What is the electron affinity of boron? It is 0.28 eV.

The element carbon has an electron affinity of 1.26 eV.

What is the electron affinity of nitrogen? It is zero or negative, since the atom doesn't bind an extra electron.

The measured electron affinity of oxygen is 1.46 eV.

Tables give the electron affinity of fluorine as 3.40 eV.

The electron affinity of neon is not positive, as its atom forms no stable anion.

What is the electron affinity of sodium? It is 0.55 eV.

The electron affinity of magnesium is not positive, as its atom forms no stable anion.

The electron affinity of aluminum is 0.43 eV.

What is the electron affinity of silicon? It is 1.39 eV.